Simulation summary

strontium metatantalate (SrTa2O6) (C2/m); r2SCAN; stiffness matrix element C11 153 GPa; stiffness matrix element C12 80.4 GPa; stiffness matrix element C13 73.1 GPa; stiffness matrix element C22 265 GPa; stiffness matrix element C23 50.5 GPa; stiffness matrix element C33 136 GPa
Ca2Au4Zn3Ga (P-4m2), uniaxially strained by -4.5% along [110]; r2SCAN; mean ε_trans 1.639 %
CeVO4Cl (C2/m); r2SCAN; EFG tensor eigenvalue Vzz for Cl -4.57 ×10²¹ V/m²; Cl-site field-gradient asymmetry parameter 0.98; abs(CQ) for Cl 9.02 MHz; highest Cl NQR frequency 5.19 MHz
Rh4Zn2AlSn (P4/mmm); r2SCAN; compression modulus 200 GPa
Mg2VN3 (Cmc21); r2SCAN; position of the strongest Raman peak 871 cm⁻¹; percentage contribution of the strongest mode to the total integrated Raman intensity 43; absolute Raman efficiency of the dominant peak 630 ×10⁻⁹ per cm per sr; Raman scattering efficiency dS/dΩ summed over all modes 1400 ×10⁻⁹ per cm per sr; ⟨ε∞⟩ 5.69
Cs2InCrCl6 (Fm-3m); r2SCAN+U+rVV10; energy above hull (E_hull) 28 meV atom⁻¹; crystallographic density Dx 3.68 g/cm^3
TaIrP (Pnma); PBEsol; formation energy -0.73 eV atom⁻¹
AgInAl4Te8(100) surface (C2), outermost layer Te (out of AlTe2), subsurface AlTe (out of AlTe2) and Te, from the bulk band edges; r2SCAN+rVV10; surface ionization potential 5.51 eV
Li8Sb2S (Immm); r2SCAN; a-axis hole mass mh,a 0.21 m0; b-axis hole effective mass 0.94 m0; mh* along c 26 m0
SrIrSb2 (Cmcm); r2SCAN+rVV10; EFG tensor eigenvalue Vzz for Sr 1.44 ×10²¹ V/m²; Sr-site field-gradient asymmetry parameter 0.15; abs(CQ) for Sr 10.6 MHz; highest Sr NQR frequency 1.77 MHz
C10H10Br2N6O2Zn (P21/m); r2SCAN + SOC; SOC-induced valence-band spin splitting 0.00 meV; spin-splitting coefficient αVB 0.00 eV Å; spin splitting of the conduction band 0.00 meV; CB spin-splitting coefficient α 0.00 eV Å
Sr2Mg4Ge3Si (P-4m2); r2SCAN; D(EF) 0.24 per eV per atom
Ca4IrZn3 (Pmm2); r2SCAN; volume per atom 25.0 A^3/atom
CdZn2SeTe2 (P2), uniaxially strained by +1.2% along [010]; PBEsol; volume per atom 25.1 A^3/atom
Tl4Ru2OCl10 (I4/mmm); r2SCAN+rVV10; energy above hull (E_hull) 0.0 meV atom⁻¹; atomization energy per atom 3.38 eV atom⁻¹; crystallographic density Dx 5.37 g/cm^3; formation energy per atom including spin-orbit coupling -1.058 eV atom⁻¹
Co2PtTe6 (P-31m); r2SCAN+rVV10; interband ε2 averaged over 800–2500 nm 23
Hf2Co3Al (R-3m); MS-B86bl; volume per atom 13.8 A^3/atom
VN (100)/monolayer Bi2Se3 junction; r2SCAN+rVV10 with HSE06 band edges (remark: this method failed a lab check: a barrier's change between two contacts, against spectra); EF − Ev at the interface 1.794 eV
corundum-type indium oxide (R-3c), uniaxially strained by -1.5% along [1-100]; DSH; computed energy band gap 3.54 eV; vs measured: unstrained In2O3 (corundum (α), R-3c): optical gap = 3.7 eV
LiYGeS3 (P21/m); r2SCAN+rVV10; formation energy -1.44 eV atom⁻¹
tetragonal MnIr (112)/cubic Mg2Sn (110); r2SCAN+rVV10 with HSE06 band edges (remark: this method failed a lab check: a barrier's change between two metals on one substrate); Ec − EF at the interface 0.13 eV; EF − Ev at the interface -0.09 eV
chalcopyrite magnesium silicon phosphide (I-42d), +2% strain along [110], no Poisson relaxation; PBEsol (remark: doubtful); average high-frequency dielectric constant 8.941; static refractive index n(0) averaged over directions 2.990; vs measured: unstrained MgSiP2 (I-42d): electronic permittivity = 7.423 (single crystal, in the basal plane, ellipsometry)
AuAsSe (Pca21); r2SCAN + SOC (remark: The undoped crystal's own electrons and holes change the coefficient by 10 μV/K or more up to 10¹⁹ per cm³ at 600 K and up to 10¹⁹ at 900 K, and the second set's often at heavier doping and lower temperature too. Those values, of which some even have their sign reversed, hang on the gap, and on giving electrons and holes the same relaxation time. r2SCAN usually makes a gap too narrow. HSE06 gives these bands a gap of 0.71 eV); undoped a-axis Seebeck coefficient at 300 K 145 μV K⁻¹; undoped a-axis Seebeck coefficient at 600 K 149 μV K⁻¹; undoped a-axis Seebeck coefficient at 900 K 158 μV K⁻¹; thermopower S (undoped, b direction, 300 K) -110 μV K⁻¹; thermopower S (undoped, b direction, 600 K) -121 μV K⁻¹; thermopower S (undoped, b direction, 900 K) -143 μV K⁻¹
Tl3Cu3Ta2S8 (C2), Mn dopant on a Ta site; r2SCAN+rVV10 with HSE06 band edges; unpaired electron number in the q = 0 state 2; unpaired electron number in the q = -1 state 3; unpaired electron number in the q = -2 state 4; unpaired electron number in the q = -3 state 5
CsGdSiS4 (P212121), for T = 300 K; r2SCAN+rVV10; lattice thermal conductivity κL 1.0 W/m·K; isotopically pure lattice thermal conductivity 1.0 W/m·K; lattice thermal conductivity of a polycrystal with 100 nm grains 0.83 W/m·K; lattice thermal diffusivity 0.74 mm²/s; CV/V 1.38 MJ/(m³ K); heat-capacity-weighted anharmonic linewidth (% of frequency) 2.0
Rb2Pu3O8(TeO3)2 (P-1); r2SCAN; magnetic moment 0.10 μ_B/atom
K3NaAu2Sb2 (Pm), Pb substituting for Au, 1 in 8; r2SCAN (remark: doubtful); substitution energy E_sub 1.13 eV
Hf4Al2CN (P-3m1); r2SCAN; 400–700 nm absorption cross section per volume of a sphere in water in the small-particle limit 14 μm²/μm³; 700–1350 nm absorption cross section per volume of a sphere in water in the small-particle limit 6.5 μm²/μm³
MgBeSn2P4 (I-4), Mg vacancy defect, under the most favorable growth conditions for the defect; r2SCAN with HSE06 band edges (remark: further charges may be stable); formation energy at the VBM for charge state +2 1.11 eV; formation energy at the VBM for charge state +1 1.52 eV; formation energy at the VBM for charge state 0 2.29 eV; formation energy at the VBM for charge state -1 3.51 eV; formation energy at the VBM for charge state -2 4.45 eV
Hf3S4SeTe (Cm), sheet, 2 layers; vdW-DF3-opt2; cleavage energy 0.31 J m-2
Li6BiSb (R-3m); r2SCAN; abs(CQ) for Sb 9.31 MHz; highest Sb NQR frequency 2.79 MHz
CaHfV2O8(100) surface (I-4m2), film 3.5 angstroms in thickness; HSE06; mean nearest-neighbour (NN) spacing 1.779 Å; film thickness (nucleus to nucleus) 2.560 Å; separation of the closest pair of atoms 1.639 Å